r2SCAN run on Mg3Pd4Si (P4/mmm), (111) surface plane finished: surface formation energy = 1.17 J/m2
r2SCAN+rVV10 run on AgCrSe2 (R3m) finished: bulk elastic modulus = 75 GPa; vs experiment: bulk modulus 57.8 GPa (roughly, at room temperature, from ultrasonic speeds of sound)